Computed values

Crystal; Space group; System; Method; Result; lab value
tetragonal CsPb2Br5; -; structure from r2SCAN with the rVV10 vdW correction; GLLB-SC; theoretical minimum direct band gap 5.28 eV; -
Si2Se; Cmcm, orthorhombic; -; HSE06; theoretical minimum direct band gap 0.50 eV; -
Cd2ZnS3; Imm2, orthorhombic; -; r2SCAN; theoretical minimum direct band gap 1.74 eV; -
Li6Zn3(BO3)4; P-1, triclinic; -; r2SCAN; theoretical minimum direct band gap 4.59 eV; -
Tl2YNpO6; Fm-3m, cubic; -; HSE06; "theoretical minimum direct band gap 1.66 eV; theoretical band gap including spin-orbit coupling 1.42 eV; theoretical minimum vertical band gap in the presence of SOC 1.42 eV"; -
alpha-zinc diphosphide; -; -; r2SCANh; "theoretical minimum direct band gap 2.27 eV; volumetric mass density 3.58 g cm⁻³; formation energy ΔEcp relative to the most competing phases -122 meV/atom"; smallest direct gap = 2.46 eV (optical spectra), density = 3.51 g/cm³ (tetragonal)
Rb2NpO2Br4; C2/m; -; HSE06; theoretical minimum direct band gap 2.73 eV; -
CsPuTeO6; Imma; -; HSE06; theoretical minimum direct band gap 2.23 eV; -
RaGeN2; Cmce, orthorhombic; -; HSE06; "theoretical minimum direct band gap 3.11 eV; theoretical band gap including spin-orbit coupling 3.07 eV; theoretical minimum vertical band gap in the presence of SOC 3.12 eV"; -
CaGaAlSe4; P4/nbm, tetragonal; -; HSE06; "theoretical minimum direct band gap 3.44 eV; theoretical band gap including spin-orbit coupling 3.26 eV"; -
CrAmTeO6; P-31c, trigonal; -; HSE06; theoretical minimum direct band gap 3.27 eV; -
NiCoMnMo4B7N7SeS7Br3Cl3; P3, trigonal; -; HSE06; theoretical minimum direct band gap 1.31 eV; -
dicopper sulfate; Fddd, orthorhombic; -; r2SCAN+rVV10; theoretical minimum direct band gap 1.60 eV; -
Sr3Zn2As2Se2; R-3m, rhombohedral; -; HSE06; "theoretical minimum direct band gap 1.28 eV; theoretical band gap including spin-orbit coupling 1.17 eV"; -
C10H20Cl2N2O2Si2; P2_1/c, monoclinic; -; r2SCAN+rVV10; theoretical minimum direct band gap 4.92 eV; -
HgV2O2F8; P-1, triclinic; -; HSE06; "theoretical minimum direct band gap 4.88 eV; theoretical band gap including spin-orbit coupling 4.78 eV; theoretical minimum vertical band gap in the presence of SOC 4.78 eV"; -